DFT results

tetragonal zirconium titanium bismuth arsenide (Zr2Ti2BiAs) (space group I4mm) by r²SCAN -> density of states at the Fermi level with spin-orbit coupling 0.58 per eV per atom
tetragonal sodium uranium fluoride (Na2UF8) (space group I4/mmm) by HSE06 -> average volume per atom 15 Å^3/atom
orthorhombic silver gold phosphide (AgAuP4) (space group Cmmm) by r²SCAN -> unscreened free-electron (Drude) plasma energy 4.32 eV, minimum principal-axis bare plasma energy ħω_p,min 3.24 eV, lowest-energy plasmon 16.51 eV, plasmonic quality factor −ε_1/ε_2 at 633 nm 0.11, fraction of incident sunlight absorbed by an opaque specimen 52 %, daylight transmission at 10 nm thickness 46 %
vysotskite (PdS) (space group P42/m) by vdW-DF3-opt2 -> average volume per atom 17 Å^3/atom [measured: volume = 17.08 Å³/atom (diffraction)]